Crystal; Symmetry; Case; Method; Result; experiment
KCr₂F₆; No. 2; -; PET-OMat, harmonic (on a structure that the potential relaxed and DFT didn't); "edge ratio ν_high/ν_low of the lowest-lying vibrational band gap predicted by an ML potential (1 for a gapless spectrum) 1; vibrational zero-point energy calculated with a machine learning force field 48.1 meV per atom; vibrational entropy at 298 K by a learned potential 245.7 J/(mol K); constant-volume heat capacity CV at 298 K (MLIP, harmonic approximation) 191.7 J/(mol K)"; -
SrCo₂H₆; No. 162; -; a learned potential, harmonic, on a structure that the potential relaxed and DFT didn't; "edge ratio ν_high/ν_low of the lowest-lying vibrational band gap predicted by an ML potential (1 for a gapless spectrum) 1.3; vibrational zero-point energy calculated with a machine learning force field 147.2 meV per atom; vibrational entropy at 298 K by a learned potential 116.1 J/(mol K)"; -
Pd₄SbTe₇; No. 156; -; PET-MAD, harmonic (on a structure that the potential relaxed and DFT didn't); "edge ratio ν_high/ν_low of the lowest-lying vibrational band gap predicted by an ML potential (1 for a gapless spectrum) 1.14; vibrational zero-point energy calculated with a machine learning force field 21.1 meV per atom; vibrational entropy at 298 K by a learned potential 515 J/(mol K); constant-volume heat capacity CV at 298 K (MLIP, harmonic approximation) 290 J/(mol K)"; -
Li₈Ca₃MgF₁₆; No. 129; -; r²SCAN, harmonic; "upper-to-lower edge frequency ratio of the lowest phonon band gap (r2SCAN, 1 if no gap) 1; zero-point energy (r2SCAN) 57.2 meV per atom; vibrational contribution to the entropy at 298 K using the r²SCAN functional 557 J/(mol K)"; -
wurtzite BeO; -; -; DFT-PBEsol; "lowest Γ-point phonon frequency excluding acoustic modes (imaginary reported as negative) 323.6 cm⁻¹; mean linear thermal expansivity at 300 K 4.343 ppm/°C; linear thermal expansion coefficient perpendicular to the c axis at 300 K 4.515 ppm/°C; linear thermal expansion coefficient parallel to the c axis at 300 K 3.998 ppm/°C; thermodynamic Grüneisen parameter γth at 300 K 0.910; heat capacity Cp at 300 K 25.88 J/(mol K)"; linear thermal expansion coefficient 9 10⁻⁶/K (mean value), linear thermal expansion coefficient 7.1 10⁻⁶/K (in the basal plane, 301 to 525 K), linear thermal expansion coefficient 6.7 10⁻⁶/K (along c, 301 to 747 K), Grüneisen parameter 1.19 (298 K), heat capacity 25.76 J/(mol K) (300 K)
KAlSiO₄; No. 166; -; r²SCAN+rVV10, harmonic; "upper-to-lower edge frequency ratio of the lowest phonon band gap (r2SCAN, 1 if no gap) 1.18; zero-point energy (r2SCAN) 86.2 meV per atom; vibrational contribution to the entropy at 298 K using the r²SCAN functional 122.5 J/(mol K)"; K2Al2Si2O8 (phase not stated): standard entropy 266.1 J/(mol K) (298 K)
Ag₃Rh; No. 221; -; DFT-PBEsol; "mean linear thermal expansivity at 300 K 13.35 ppm/°C; thermodynamic Grüneisen parameter γth at 300 K 2.334; heat capacity Cp at 300 K 101.04 J/(mol K); entropy S at T = 298.15 K 153.68 J/(mol K)"; -
Cs₂SnAs₂; No. 72; temperature: 600; self-consistent phonons (a learned potential corrected by r²SCAN+rVV10, on DFT's structure as the potential relaxed it when warm); "static frequency of the softest supercell mode at 600 K from SCPH with an r2SCAN-corrected MLIP 5 cm⁻¹; static frequency of the softest cell-doubling mode at 600 K (SCPH, r2SCAN-corrected potential) 8 cm⁻¹; static SCPH frequency of the lowest zone-center optical mode at 600 K using an r2SCAN-corrected MLIP 36 cm⁻¹; σ^A (600 K, SCPH, r²SCAN+rVV10-corrected ML potential) 0.32; F_vib(600 K, SCPH, r2SCAN-corrected MLIP) -256.4 meV per atom; SCPH vibrational entropy S_vib at 600 K (r2SCAN-corrected potential) 331.5 J/(mol K)"; -
SrSc2ThO6; Pmc21; -; PET-MAD corrected by r²SCAN, by thermodynamic integration; "Tm 1982 K; ΔH_fus (DFT-corrected potential) 202 kJ/mol; ΔV_fus/V (interatomic potential with DFT correction) 14.0 %"; -
ZnTe; F-43m; -; PET-OMAD-S (machine-learned potential); "mean linear thermal expansivity at 300 K 8.317 ppm/°C; thermodynamic Grüneisen parameter γth at 300 K 0.860; heat capacity Cp at 300 K 48.36 J/(mol K); entropy S at T = 298.15 K 81.66 J/(mol K)"; linear thermal expansion coefficient 8.5 10⁻⁶/K (zincblende, 300 K), Grüneisen parameter 0.07 (zincblende, low-temperature limit, from thermal expansion), heat capacity 49.7 J/(mol K) (zincblende, 298 K), standard entropy 78.2 J/(mol K) (298 K)
NaCaAgC₄; No. 160; -; PBEsol, harmonic, at constant volume; vibrational heat capacity at 298 K from PBEsol harmonic phonon calculations 139.3 J/(mol K); -
Zr₃Ni₃Sb₄; No. 220; element: Sb; a learned potential, harmonic, on a structure that the potential relaxed and DFT didn't; "edge ratio ν_high/ν_low of the lowest-lying vibrational band gap predicted by an ML potential (1 for a gapless spectrum) 1.04; vibrational zero-point energy calculated with a machine learning force field 30.9 meV per atom; vibrational entropy at 298 K by a learned potential 329 J/(mol K); antimony phonon band centre from a machine-learned interatomic potential 147 cm⁻¹; MLIP-predicted per-axis RMS thermal displacement of Sb atoms at 298 K 0.067 Å"; -
Ga₂AlN₃; No. 156; -; DFT-PBEsol; "lowest Γ-point phonon frequency excluding acoustic modes (imaginary reported as negative) 121.5 cm⁻¹; mean linear thermal expansivity at 300 K 3.539 ppm/°C; linear thermal expansion coefficient perpendicular to the c axis at 300 K 3.487 ppm/°C; linear thermal expansion coefficient parallel to the c axis at 300 K 3.644 ppm/°C; thermodynamic Grüneisen parameter γth at 300 K 0.805; heat capacity Cp at 300 K 101.94 J/(mol K)"; -
rock-salt SrS; No. 225; -; DFT-PBE; "mean linear thermal expansivity at 300 K 14.48 ppm/°C; thermodynamic Grüneisen parameter γth at 300 K 1.491; heat capacity Cp at 300 K 48.40 J/(mol K); entropy S at T = 298.15 K 69.88 J/(mol K)"; linear thermal expansion coefficient 14 10⁻⁶/K (rock salt, 298 K), heat capacity 48.7 J/(mol K) (298 K), standard entropy 68.2 J/(mol K) (298.15 K, evaluated compilation)
rock-salt RbI; -; at a pressure of 1 GPa; PET-OMAD-S (machine-learned potential); "mean linear thermal expansivity at 300 K 31.70 ppm/°C; thermodynamic Grüneisen parameter γth at 300 K 1.642; heat capacity Cp at 300 K 51.78 J/(mol K); entropy S at T = 298.15 K 113.74 J/(mol K)"; "RbI (Fm-3m) at ambient pressure: linear thermal expansion coefficient 42 10⁻⁶/K (300 K), Grüneisen parameter 1.5 (expansion); RbI (cubic, Fm-3m) at ambient pressure: standard entropy 118 J/(mol K) (298 K); RbI (rock-salt, Fm-3m) at ambient pressure: heat capacity 52.28 J/(mol K) (298 K)"
ilmenite-type MgGeO₃; No. 148; at a pressure of 12 GPa; PET-OMAD-S (machine-learned potential); "lowest Γ-point phonon frequency excluding acoustic modes (imaginary reported as negative) 207.2 cm⁻¹; mean linear thermal expansivity at 300 K 5.822 ppm/°C; thermodynamic Grüneisen parameter γth at 300 K 1.273; heat capacity Cp at 300 K 86.30 J/(mol K); entropy S at T = 298.15 K 65.55 J/(mol K)"; "MgGeO3 (R-3) at ambient pressure: linear thermal expansion coefficient 7.77 10⁻⁶/K (333 K, X-ray powder diffraction); MgGeO3 (phase not stated) at ambient pressure: standard entropy 70.5 J/(mol K) (298 K)"
Na₂LiPd₃; No. 166; -; PBEsol, harmonic; "edge ratio ν_high/ν_low of the lowest-frequency vibrational band gap calculated with PBEsol (1 if no gap opens) 1.2; phonon zero-point energy (ZPE) with the PBEsol functional 31.6 meV per atom; S_vib (298 K, PBEsol) 204.6 J/(mol K); vibrational heat capacity at 298 K from PBEsol harmonic phonon calculations 139.8 J/(mol K)"; -
ZnO; -; at a pressure of 12 GPa; DFT-PBEsol; "lowest Γ-point phonon frequency excluding acoustic modes (imaginary reported as negative) 71.91 cm⁻¹; thermodynamic Grüneisen parameter γth at 300 K -0.172; heat capacity Cp at 300 K 38.54 J/(mol K); entropy S at T = 298.15 K 44.68 J/(mol K)"; "ZnO (P63mc) at ambient pressure: Grüneisen parameter 0.81, standard entropy 43.64 J/(mol K) (single crystal, 298.15 K, calorimetry); ZnO (hexagonal, P63mc) at ambient pressure: heat capacity 40.2 J/(mol K) (single crystal)"
Pt2AlTaO8; Imm2; -; a learned potential, quasi-harmonic to first order, at constant pressure, on a structure that the potential relaxed and DFT didn't; constant-pressure heat capacity at 300 K from a machine-learning potential 209 J/(mol K); -
TiMo2; I4/mmm; -; DFT-PBEsol; entropy S at T = 298.15 K 83.55 J/(mol K); -
cubic TiC; -; -; DFT-PBEsol; "mean linear thermal expansivity at 300 K 5.567 ppm/°C; thermodynamic Grüneisen parameter γth at 300 K 1.566; heat capacity Cp at 300 K 34.16 J/(mol K); entropy S at T = 298.15 K 23.82 J/(mol K)"; linear thermal expansion coefficient 7.74 10⁻⁶/K (NaCl type, ceramic, 293 to 1273 K), heat capacity 33.8 J/(mol K) (NaCl type), standard entropy 24.3 J/(mol K) (B1, 298 K)
HoIn3; Pm-3m; -; PBEsol, quasi-harmonic to first order, at constant pressure, with the electrons' part, if any; isobaric heat capacity Cp at 300 K (PBEsol) 102.0 J/(mol K); -
Rh₂BH; No. 194; -; a learned potential, harmonic, at constant volume, on a structure that the potential relaxed and DFT didn't; constant-volume heat capacity CV at 298 K (MLIP, harmonic approximation) 76.0 J/(mol K); -
Li₂CdSiS₄; No. 82; -; a learned potential, harmonic, at constant volume, on a structure that the potential relaxed and DFT didn't; constant-volume heat capacity CV at 298 K (MLIP, harmonic approximation) 168.0 J/(mol K); -